DFT results

Fe13Co3 intermetallic in P4/mmm, (201) surface
functional: r²SCAN
surface energy per unit area: 2.70 J/m^2

HfTi2VO8 (hafnium titanium vanadium oxide) in Immm, (001) surface, 9.9 Å film
functional: GGA-PBEsol
density of states N(E) averaged over approximately E_F ± 0.2 eV: 0.275 states/eV per atom
spin polarisation near the Fermi level: 98.22 %
maximum local spin moment: 0.660 μ_B

K2Y2UTe6 (potassium yttrium uranium telluride) in C2/m
functional: HSE
calculated minimum direct band gap: 1.77 eV

Cu2 Hg1 Se1 Si1 Te3 in Cm, Al_Si center, in the growth that favours it most
functional: r2SCAN+rVV10 with HSE06 band edges
midgap formation energy: 0.38 eV

Ba5Ir2O10 (barium iridium oxide) in C2221
functional: r²SCAN
saturation magnetization: 0.00 T
ferromagnetic stabilization energy relative to the lowest competing magnetic order: -20 meV per magnetic atom

Ni5As (nickel arsenide) in C2/m, (110) surface, 12.2 Å film
functional: v2-sregTM
work function Φ: 5.01 eV

BaZn2SnGe in Imm2
functional: GGA-PBEsol
lowest optical phonon frequency at Γ (imaginary shown as negative): 14.97 cm^-1

PtAlCrSe4 (platinum aluminum chromium selenide) in P21/m
functional: r2SCAN+rVV10
remark: the magnetic order is undecided
net spin moment: 0.43 μB per atom

Ag1 Bi1 P2 S6 in P-1
functional: r2SCANh
lattice parameter a: 6.447 Å
lattice constant b: 7.354 Å
lattice constant c: 9.802 Å
α: 93.92 deg
unit cell parameter beta: 90.26 deg
angle between the a and b axes: 96.01 deg
measured: a = 6.383, b = 7.144, c = 9.537 Å (single crystal, 298 K, single-crystal X-ray diffraction, on the paper's own axes)

As1 Ba1 F1 Zn1(101) surface in P4/nmm, terminated by Ba over ZnF
functional: r²SCAN
surface energy per unit area: 0.64 J/m^2

BaSr3Ge2 (barium strontium germanide) in Pmc21
functional: r²SCAN
formation energy relative to the convex hull: 4 meV/atom
cohesion energy: 3.18 eV/atom
ρ_calc: 4.30 g/cm³

nickel aluminate in I41/amd, Sc_Al center, 1 in 8
functional: N12
ΔE_sub: -0.59 eV